Computed values

DFT-r2SCAN gives AgAl intermetallic (P-6m2) a density of states within about 0.2 eV of the Fermi level of 0.221 states/eV per atom and a mean Fermi velocity of 10.37 10⁵ m/s. DFT-r2SCAN gives a (010) slab of ordered W0.8Mo0.2 (Fmmm) (film 6.7 angstroms in thickness) a density of states within about 0.2 eV of the Fermi level of 0.838 states/eV per atom. PBE+SOC predicts that Hf2Pd (I4/mmm) has a density of states within about 0.2 eV of the Fermi level of 0.597 states/eV per atom and a mean Fermi velocity of 4.749 10⁵ m/s. DFT (LDA) predicts that YHg2 (P6/mmm) has a density of states within about 0.2 eV of the Fermi level of 0.567 states/eV per atom and a mean Fermi velocity of 6.319 10⁵ m/s. DFT (LDA) predicts that body-centered cubic Li (biaxially strained by -2.25% in the (111) plane) has a density of states within about 0.2 eV of the Fermi level of 0.490 states/eV per atom, a mean Fermi velocity of 8.122 10⁵ m/s, a Drude plasma energy (mean over directions) of 6.734 eV, a Drude plasma energy (in the basal plane) of 6.778 eV, a Drude plasma energy (along c) of 6.644 eV and a resistivity times mean free path, ρλ (mean over directions) of 9.194 10⁻¹⁶ Ω m². In experiments on unstrained Li (Im-3m), the plasma energy is 6.4 eV (by fitting optical data) and the plasma energy is 6.4 eV (Drude fit to optical data). DFT-r2SCAN gives a (110) slab of Fe3MnPtNi intermetallic (P4mm) (film 7.2 angstroms in thickness) a density of states within about 0.2 eV of the Fermi level of 0.742 states/eV per atom, a spin polarisation near the Fermi level of -45.00 % and a largest spin moment on one atom of 3.846 μB. AM05 gives TaAg3 intermetallic (Pm-3m) a density of states within about 0.2 eV of the Fermi level of 1.795 states/eV per atom and a mean Fermi velocity of 2.181 10⁵ m/s. DFT (LDA) gives titanium sulfide (TiS) (P-6m2) (remark: doubtful) a density of states within about 0.2 eV of the Fermi level of 0.196 states/eV per atom. LDA (VWN) predicts that Nb2W2Mo intermetallic (I4/mmm) (biaxially strained by +4.5% in the (001) plane) has a density of states within about 0.2 eV of the Fermi level of 0.596 states/eV per atom. DFT-PBEsol gives tantalum niobium carbide (Ta2NbC3) (I4/mmm) a density of states within about 0.2 eV of the Fermi level of 0.281 states/eV per atom, a shear modulus (Hill average) of 237.8 GPa, a Young's modulus (Hill average) of 577.3 GPa, an elastic constant C11 of 643.4 GPa, an elastic constant C12 of 259.0 GPa and an elastic constant C13 of 112.2 GPa. DFT-PBE gives B2 AuMg (Pm-3m) a density of states within about 0.2 eV of the Fermi level of 0.283 states/eV per atom, a mean Fermi velocity of 12.99 10⁵ m/s, a Drude plasma energy (mean over directions) of 8.712 eV and a resistivity times mean free path, ρλ (mean over directions) of 8.894 10⁻¹⁶ Ω m². DFT-r2SCAN predicts that B2 W0.5Mo0.5 has a density of states within about 0.2 eV of the Fermi level of 0.467 states/eV per atom, a mean Fermi velocity of 6.578 10⁵ m/s, a Drude plasma energy (mean over directions) of 7.367 eV and a resistivity times mean free path, ρλ (mean over directions) of 7.504 10⁻¹⁶ Ω m². DFT-r2SCAN gives fcc Ir a density of states within about 0.2 eV of the Fermi level of 0.880 states/eV per atom and a mean Fermi velocity of 8.147 10⁵ m/s. DFT-PBEsol predicts that MgAgBi intermetallic (F-43m) (in the unit cell of MgAgSb) has a density of states within about 0.2 eV of the Fermi level of 0.190 states/eV per atom and a mean Fermi velocity of 8.595 10⁵ m/s. DFT-PBEsol gives Pt (Fm-3m) a density of states within about 0.2 eV of the Fermi level of 1.784 states/eV per atom, a mean Fermi velocity of 4.312 10⁵ m/s, a shear modulus (Hill average) of 67.05 GPa, a Young's modulus (Hill average) of 186.7 GPa, an elastic constant C11 of 358.5 GPa and an elastic constant C12 of 253.3 GPa. Experiment gives it a shear modulus of 61 GPa (fcc), a Young's modulus of 166 GPa (fcc), a C11 of 346.7 GPa (fcc, 298 K) and a C12 of 250.7 GPa (single crystal, 300 K). DFT-r2SCAN gives V (Im-3m) (biaxially strained by +0.5% in the (001) plane) a density of states within about 0.2 eV of the Fermi level of 1.671 states/eV per atom, a mean Fermi velocity of 4.116 10⁵ m/s, a Drude plasma energy (mean over directions) of 8.155 eV, a Drude plasma energy (in the basal plane) of 8.127 eV, a Drude plasma energy (along c) of 8.210 eV and a resistivity times mean free path, ρλ (mean over directions) of 3.560 10⁻¹⁶ Ω m². As measured, unstrained V (Im-3m) has a plasma energy of 5.2 eV, a plasma energy of 5.29 eV (from infrared Drude fit, optical) and a plasma energy of 4.9 eV (295 K, Drude fit).